According to a hydrogen-like model (on r2SCAN's band mass), silicon at the aluminum position in ordered Ga0.25Al0.75N [Pm] (remark: a hydrogen-like estimate) has a defect's donor level, below the conduction-band bottom of 0.05 eV and a defect's deepest level, from the nearer band edge of 0.05 eV.
According to HSE, the aluminum-lanthanum pair (Al(Si)–La(Zr)) in zircon (ZrSiO4) (remark: Al_Si–La_Zr(+2) can rearrange into a lower defect; the host may rearrange around Al_Si–La_Zr(+2)) has a net spin moment (charge +2) of 2 μB.
At the r2SCAN shifted to the HSE06 gap level, AgNb3O8 [Cm] shows an onset of direct absorption at 1 per μm of 3.71 eV, a calculated onset above band gap of 0.50 eV, an onset of direct absorption at 10 per μm of 4.45 eV, a direct absorption at 589 nm of 0.00 per μm and an efficiency of an ideal solar cell 0.5 μm thick by direct absorption of 0.7 %.
At the HSEsol level, gadolinium monosilicide [Pnma] shows a lattice constant a of 7.918 Å, a lattice constant b of 3.842 Å and a lattice constant c of 5.719 Å. Measurements on GdSi (Pnma) find a = 7.973, b = 3.858, c = 5.753 Å (diffraction, on the paper's own axes).
According to r2SCAN+U, MgCo2Mn2O8 [Imm2] has a hole mass (along c) of 2.5 m_e, a hole mass (along a) of 2.9 m_e and a hole mass (along b) of 6.6 m_e.
According to r2SCAN+U+rVV10, FeTeCl7 [P1] has a bulk over shear modulus of 1.86, a longitudinal sound speed of 2.66 km/s, a transverse sound speed of 1.49 km/s, a mean sound speed of 1.66 km/s, a Debye temperature of 162 K and a minimum lattice thermal conductivity of 0.34 W/(m K).
At the MACE-MPA-0+D3(BJ) (machine-learned potential) level, BaIrAsO6 [P312] shows a lowest optical phonon at the zone centre (negative if imaginary) of 84.54 cm⁻¹.
At the r²SCAN level, TaMn3 [R-3m] shows a plasma frequency of 1.31 eV, a rms Fermi velocity of 0.97 ×10⁵ m/s, a resistivity times mean free path of 31.0 ×10⁻¹⁶ Ω m², a lowest plasma frequency of 1.21 eV, a highest plasma frequency of 1.36 eV and a resistivity times mean free path along best axis of 29.7 ×10⁻¹⁶ Ω m².
At the GGA-PBEsol level, BaRh2Si [R-3m] shows a lowest optical phonon at the zone centre (negative if imaginary) of 62.65 cm⁻¹, a resistivity from phonons at 300 K (in the basal plane) of 24.62 μΩ cm, a resistivity from phonons at 300 K (along c) of 34.69 μΩ cm, an electron-phonon coupling constant λ of 0.317 and an electrons' mean free path at 300 K of 6.860 nm.
According to r²SCAN, Cs2BaPb4 [Cmcm] has an electrons per atom (filled shells, Cs 5p) of 6.0, a band centre from the Fermi level (filled shells, Cs 5p) of -10.69 eV, an electrons per atom (filled shells, Ba 5p) of 6.0, a band centre from the Fermi level (filled shells, Ba 5p) of -14.65 eV, an electrons per atom (filled shells, Pb 6s) of 1.7 and a band centre from the Fermi level (filled shells, Pb 6s) of -8.40 eV.
According to GGA-PBEsol, HfTa2W3C6 [P4mm] (on the lattice of HfTa2Nb3C6) has a density of states within about 0.4 eV of the Fermi level of 0.410 states/eV per atom.
At the r²SCAN level, Hf2P [Pnnm] shows an elastic constant (C11) of 260 GPa, an elastic constant (C12) of 83.9 GPa, an elastic constant (C13) of 117 GPa, an elastic constant (C22) of 265 GPa, an elastic constant (C23) of 117 GPa and an elastic constant (C33) of 229 GPa.
According to r2SCAN+rVV10 with HSE06 band edges, TaN(10-10) [P-6m2] deposited on YAlO3(100) [Pnma] (remark: this method failed a lab check: a barrier's change between two metals on one substrate) has an electron barrier of 4.02 eV and a hole barrier of 3.34 eV.
At the r²SCAN level, half-Heusler TaCoSn shows a volume of 17 Å³/atom.
According to r²SCAN, tin-119 Mössbauer spectra of CaIn6Sn5 [Immm] has a mean isomer shift against CaSnO3 or SnO2 of 2.75 mm/s.
At the HSE level, LaCuNiP2 [I-4m2] (remark: doubtful: it relaxed to a cell whose proportions differ from the given one's by over 8%) shows a volume of 16 Å³/atom.
At the GGA-PBEsol level, barium triselenide [P-421m] (in the unit cell of BaTe3) (remark: doubtful) shows a mean electronic relative permittivity of 7.477 and a long-wavelength refractive index (mean over directions) of 2.734.
At the GGA-PBEsol level, Fe5Co3 [R32] shows a magnetic moment of 2.2 μB/atom.
At the r2SCAN + spin-orbit coupling level, Rb2KIrBr6 [Fm-3m] shows a valence spin splitting of 0.00 meV, a valence spin splitting coefficient α of 0.00 eV Å, a conduction spin splitting of 0.00 meV and a conduction spin splitting coefficient α of 0.00 eV Å.
At the HSE12 level, LaAuSO2 [P21] shows a lowest optical phonon at the zone centre (negative if imaginary) of 52.28 cm⁻¹.
At the r²SCAN level, FeNi5 [C2/m] shows a bulk modulus of 212 GPa.
According to r2SCAN+rVV10, a-Hf27.8Al6.8La3O46.8N15.6 (remark: a learned potential made the glass) has an electronic dielectric constant of 4.82 and a static dielectric constant of 20.0.
At the HSE06+D3 level, GeTe2S8O18F6 [P-1] shows a calculated least direct gap of 2.13 eV, a density of 2.85 g/cm³ and an energy above competing phases of 32 meV/atom.
At the r²SCAN level, copper selenophosphate [I-42m] shows a highest mode slope of 6.3 cm-1/GPa, a highest mode Gruneisen parameter of 1.28, a least Gruneisen parameter of modes from 50 cm-1 of -1.5 and a bulk modulus of 72 GPa.
According to r2SCAN+U, Cs3Np2Br9 [R-3c] has a mean Bader charge (Cs) of 0.88 e, a mean Bader charge (Np) of 1.96 e and a mean Bader charge (Br) of -0.73 e.
According to r²SCAN, Sc2ZrMoO8 [Cmmm] has an energy above hull of 76 meV/atom, a cohesive energy of 6.70 eV/atom and a density of 4.67 g/cm³.
At the r2SCAN + spin-orbit coupling level, holes in CaC2 [I4/mmm] shows a Seebeck coefficient at 900 K (doping 1e+18 per cm³) of 776 μV/K, a Seebeck coefficient at 900 K (doping 1e+19 per cm³) of 579 μV/K, a Seebeck coefficient at 900 K (doping 1e+20 per cm³) of 381 μV/K and a Seebeck coefficient at 900 K (doping 1e+21 per cm³) of 190 μV/K.
According to HSE, TaBO4 [I41/amd] (temperature: 300) has a lattice thermal conductivity along c at 300 K by the Boltzmann equation in HSE06 of 55.72 W/(m K).
At the vdW-DF2 level, Pb3Sn2HgS6 [C2/m] shows a calculated band gap of 0.5 eV.
According to r2SCAN + spin-orbit coupling, holes in Cu2CdGeTe2Se2 [C2] (remark: The undoped crystal's own electrons and holes change the coefficient by 10 μV/K or more up to 10¹⁸ per cm³ at 300 K, up to 10¹⁹ at 600 K and up to 10²⁰ at 900 K, and the second set's often at heavier doping and lower temperature too. Those values, of which some even have their sign reversed, hang on the gap, and on giving electrons and holes the same relaxation time. r2SCAN usually makes a gap too narrow. HSE06 gives these bands a gap of 0.69 eV) has a highest power factor over relaxation time (with a coefficient of at least 100 microvolt per K, 300 K) of 5.2 ×10¹⁰ W/(m K² s) and a highest power factor over relaxation time (with a coefficient of at least 100 microvolt per K, 600 K) of 27 ×10¹⁰ W/(m K² s).
According to r2SCAN+rVV10, RbPaOCl4 [C2/m] has a formation energy of -2.6 eV/atom.
At the r2SCAN+rVV10 with HSE06 band edges level, P3121 AlPO4(10-10) on P2/c YTaO4(001) shows a valence offset (film less substrate) of -1.62 eV and a conduction offset (film less substrate) of 0.59 eV.